r2SCAN run on FeIr2Rh [I-4m2], at 2 GPa finished: magnetic moment per atom = 0.91 μB per atom
B3LYP run on HgIn2S4 [Fd-3m] finished: atomic volume = 24.5 Å³ per atom; vs experiment: volume = 22.57 Å³/atom (diffraction)